Calculated properties

monoclinic LiCaTiTaO6 (P21); r2SCAN meta-GGA; G: 82 GPa; tensile modulus: 207 GPa
In3GaTeSe3 (R3m); TM; calculated VBM–CBM gap: 0.42 eV
SrTiO3/NaTaxSb1−xO3 (x = 0.25) heterojunction on NaTa0.25Sb0.75O3(001); a dielectric-dependent hybrid + SOC; valence band discontinuity ΔEv (positive if higher in SrTiO3): 1.098 eV; calculated band gap of SrTiO3: 3.566 eV; calculated band gap of NaTa0.25Sb0.75O3: 4.698 eV
ZrCoSi (Pnma), +2.4% biaxial strain in the (010) plane; SevenNet-0 (machine-learned potential); average volume per atom: 15.1 Å3/atom
orthorhombic YPtZn2 (Cmcm); r2SCAN meta-GGA; interband contribution to ε2 at 0.5 eV: 77; interband contribution to ε2 at 0.75 eV: 46; interband contribution to ε2 at 1 eV: 36; interband contribution to ε2 at 1.25 eV: 27; interband contribution to ε2 at 1.5 eV: 20; interband contribution to ε2 at 2 eV: 13
NaCu2CoF6 (P1); r2SCAN+U; average volume per atom: 12.1 Å3/atom
hexagonal RbZnP (P63/mmc); r2SCAN+rVV10; average volume per atom: 25.6 Å3/atom
triclinic TbInSiO5 (P-1); r2SCAN+rVV10 (remark: 4f moments left out); net magnetic moment μ: 0.00 μB/atom
orthorhombic Ca2AgGa(001) slab (Amm2); r2SCAN meta-GGA (remark: on the first side of (001), N next to Ca, H to Ca and Ga); r2SCAN activation energy for dissociation of adsorbed NH3: 0.88 eV; energy barrier for dissociating gaseous NH3 on the surface (r²SCAN): 0.12 eV; EFS(NH3 dissociation, adjacent fragments, r²SCAN): -1.30 eV; energy of the NH3 dissociation transition state with the r2SCAN functional: 0.12 eV
rhombohedral Na3Ag3HgF8 (R-3m); r2SCAN meta-GGA; average volume per atom: 14.7 Å3/atom
LiTlIrF6 (C2/c); r2SCAN meta-GGA; net magnetic moment μ: 0.00 μB/atom
Pd5Au2In (I4/mmm); PBEsol + SOC; ħω_p,a: 4.1 eV; c-axis plasma frequency: 2.9 eV
trigonal Ba2YCo2F11 (P32); r2SCAN+U; average Bader charge of Ba: 1.75 e; average Bader charge of Y: 2.38 e; average Bader charge of Co: 1.53 e; average Bader charge of F: -0.81 e
TaNi2Te2 (Pnma); r2SCAN+rVV10; Vzz at the Ta nucleus: -9.11 ×10²¹ V/m²; EFG asymmetry parameter η at the Ta site: 0.82; Ta quadrupolar coupling magnitude: 699 MHz; highest zero-field quadrupole resonance frequency of the Ta nuclei: 139 MHz
HfO3 (Cmcm); r2SCAN+D3(BJ); me*: 0.96 mₑ
trigonal K2Pb2Ti2O7 (P-3); r2SCAN meta-GGA; mass density: 4.75 g/cc; energy relative to competing phases: -3 meV atom⁻¹; cohesion energy: 5.22 eV per atom
Au2Pb3 (P63/mmc); PET-MAD-S 1.6 (machine-learned potential); average volume per atom: 27.4 Å3/atom
monoclinic BiRuSe (P21/c); r2SCAN + SOC (remark: The undoped crystal's own electrons and holes change the coefficient by 10 μV/K or more up to 10¹⁹ per cm³ at 600 K and up to 10²⁰ at 900 K, and the second set's often at heavier doping and lower temperature too. Those values, of which some even have their sign reversed, hang on the gap, and on giving electrons and holes the same relaxation time. r2SCAN usually makes a gap too narrow. HSE06 gives these bands a gap of 0.80 eV); Seebeck coefficient at zero doping and 300 K with 1/τ(E) ∝ DOS(E): -240 μV/K; Seebeck coefficient at zero doping and 600 K with 1/τ(E) ∝ DOS(E): -274 μV/K; Seebeck coefficient at zero doping and 900 K with 1/τ(E) ∝ DOS(E): -238 μV/K
Ag2AuSb4 (C2/m), +1% biaxial strain in the (001) plane; HISS; calculated VBM–CBM gap: 0.00 eV
Ag2Pt3Se8 (C2/m); r2SCAN meta-GGA; Ag 4d PDOS at EF (states/eV/Ag atom): 0.19; Pt 5d PDOS at EF (states/eV/Pt atom): 0.19; Se 4p PDOS at EF (states/eV/Se atom): 0.57
triclinic C15H8Br2O3 (P-1); r2SCAN+rVV10; E_above_hull: 283 meV atom⁻¹; cohesion energy: 5.34 eV per atom; mass density: 2.02 g/cc
monoclinic Ge(SeO3)2 (P21/c), nitrogen on the oxygen site, atomic position 4e: 0.28, 0.16, 0.98; r2SCAN with HSE06 band edges; no. of unpaired electrons for defect charge +3: 0.00; no. of unpaired electrons for defect charge +1: 0.00; no. of unpaired electrons for defect charge 0: 1; no. of unpaired electrons for defect charge -1: 0.00
orthorhombic CdSnSe (Cmme); SCAN (remark: doubtful: it includes the strain energy of another functional's geometry); E_f: -0.18 eV per atom
Ba2ZnSeO6 (Fm-3m), +2.4% biaxial strain in the (001) plane, other dimensions held; PET-MAD-S 1.6+D3(BJ) (machine-learned potential); minimum optical phonon frequency ω_min at the Γ point (imaginary modes negative): 62.39 cm^-1
SmSF (P4/nmm); GW (G0W0 from r2SCAN) (remark: 4f levels left out); calculated VBM–CBM gap: 2.88 eV [lab value: band gap = 2.53 eV (optical absorption edge)]
InGa5P3As3 (P3m1); PET-MAD-S 1.6 (machine-learned potential); minimum optical phonon frequency ω_min at the Γ point (imaginary modes negative): 35.94 cm^-1; average lattice thermal conductivity at room temperature: 20.34 W/mK; κL (⊥ c, 300 K): 23.61 W/mK; lattice thermal conductivity κL along c at room temperature: 13.80 W/mK; average lattice thermal conductivity of the isotopically pure crystal at room temperature: 20.77 W/mK
orthorhombic RbAgCu2Cl4 (I222); r2SCAN+rVV10; K/G: 2.65; longitudinal acoustic velocity: 2.66 km s⁻¹; S-wave velocity VS: 1.33 km s⁻¹; Debye sound velocity vD: 1.49 km s⁻¹; characteristic Debye temperature Θ: 152 K; κL,min: 0.35 W/mK
rhombohedral C (R-3m), +3.6% shear deformation between [1-100] and [0001]; rVV10 (remark: doubtful: the cell may not be fully relaxed); elastic strain energy: -0.089 meV atom⁻¹; shear stress: -0.054 GPa
CaSb2O4 (C2/m); r2SCAN+rVV10; energy of exfoliation: 19.7 meV/Å^2; exfoliation energy: 34 meV atom⁻¹; exfoliation energy relative to a lower-energy bulk stacking: 20.1 meV/Å^2
AgZn2GaSe4 (Pm), (100) surface, ending in half a plane of Ag over Se; r2SCAN meta-GGA; work function Φ: 4.14 eV
double perovskite NaLa2TaO6, (010) biaxial strain, ε = -0.8%; DFT (PBEsol); minimum optical phonon frequency ω_min at the Γ point (imaginary modes negative): 60.42 cm^-1; ε∞ (isotropic average): 4.576; static refractive index n(0) averaged over directions: 2.139
monoclinic SrAl4O7 (C2/c), uniaxial strain ∥ [010]: -1%; r2SCAN meta-GGA; distance from Al to its farthest first-shell neighbor: 1.810 angstrom; average lateral strain: 0.252 %